Simulation summary

MgCl2O4 in P21/c, #14 / r2SCAN+rVV10 (remark: without LO-TO splitting) / highest-frequency Γ mode without LO–TO splitting 890 cm^-1
antiperovskite AlTi3C / DFT (PBEsol) (remark: without LO-TO splitting) / highest-frequency Γ mode without LO–TO splitting 709 cm^-1
alpha-GeTe, biaxially strained by +3% in the (11-20) plane, cell otherwise fixed / DFT (LDA) (remark: without LO-TO splitting) / highest-frequency Γ mode without LO–TO splitting 133 cm^-1 [experiment: unstrained GeTe (rhombohedral, R3m): highest zone-centre phonon 122 cm⁻¹ (A1 mode, Raman)]
rock salt PbTe in Fm-3m, #225 / r2SCAN+rVV10 (remark: without LO-TO splitting) / highest-frequency Γ mode without LO–TO splitting 36 cm^-1 [experiment: highest zone-centre phonon 25.81 cm⁻¹ (rocksalt, single crystal, 100 K, inelastic neutron scattering)]
In2MgSe4 in I-4, #82 / DFT (r2SCAN) (remark: without LO-TO splitting) / highest-frequency Γ mode without LO–TO splitting 287 cm^-1
hcp Cd, +1.5% [0001]/[11-20] shear strain / PET-OMat-S (machine-learned potential) (remark: without LO-TO splitting) / highest-frequency Γ mode without LO–TO splitting 101 cm^-1
PtMg in P213 / DFT (PBEsol) (remark: without LO-TO splitting) / highest-frequency Γ mode without LO–TO splitting 340 cm^-1
TlI3O9 in R-3, #148 / r2SCAN+rVV10 (remark: without LO-TO splitting) / highest-frequency Γ mode without LO–TO splitting 805 cm^-1
cubic perovskite CdCsF3 in Pm-3m, #221 / DFT (PBEsol) (remark: without LO-TO splitting) / highest-frequency Γ mode without LO–TO splitting 381 cm^-1
Ga2AsN in P-4m2, #115 / PET-OMAD-S (machine-learned potential) (remark: without LO-TO splitting) / highest-frequency Γ mode without LO–TO splitting 470 cm^-1
hcp Hf in P63/mmc, +2.25% shear strain between [1-100] and [11-20] / PET-OMat-S (machine-learned potential) (remark: without LO-TO splitting) / highest-frequency Γ mode without LO–TO splitting 97 cm^-1
zinc-blende CdTe in F-43m, +1% biaxial strain in the (001) plane / DFT (LDA) (remark: without LO-TO splitting) / highest-frequency Γ mode without LO–TO splitting 147 cm^-1 [experiment: unstrained CdTe (F-43m): highest zone-centre phonon 141 cm⁻¹ (Raman scattering)]
PbPtC4N4 in P2/c, #13 / r2SCAN+rVV10 (remark: without LO-TO splitting) / highest-frequency Γ mode without LO–TO splitting 2226 cm^-1
wurtzite MgSe / DFT (PBEsol) (remark: without LO-TO splitting) / highest-frequency Γ mode without LO–TO splitting 289 cm^-1
ferroelectric NaNO2, (010)-plane biaxial strain: -0.5% / DFT (PBEsol) (remark: without LO-TO splitting) / highest-frequency Γ mode without LO–TO splitting 1344 cm^-1 [experiment: unstrained NaNO2 (Imm2): highest zone-centre phonon 1327 cm⁻¹ (powder, Raman)]
rutile SnO2, input structure in space group 58, Pnnm / PET-OMAD-S (machine-learned potential) (remark: without LO-TO splitting) / highest-frequency Γ mode without LO–TO splitting 723 cm^-1 [experiment: highest zone-centre phonon 782 cm⁻¹ (rutile, single crystal, B2g)]